The first ionization energy of Cu is 745 kJ/mol. What is the first ionization energy of Zn? It is 906 kJ/mol. The element Ga has a first ionization energy of 579 kJ/mol. Ge has a first ionization energy of 762 kJ/mol.